When Pt3Cr (Pm-3m) is measured, the ordered moment is 2.88 μB (for Cr, polarized neutron diffraction).
Q: What does rev-vdW-DF2 give for L12 Pt₃Cr (space group Pm3̄m)?
A: The elastic modulus C12 is 194.1 GPa, the elastic modulus C44 is 123.8 GPa, the maximum local spin moment is 2.654 μB, the Poisson's ratio ν_H in the Hill approximation is 0.316, the polycrystalline longitudinal sound velocity is 4.640 km s⁻¹ and the transverse wave speed c_T in a polycrystalline solid is 2.409 km s⁻¹.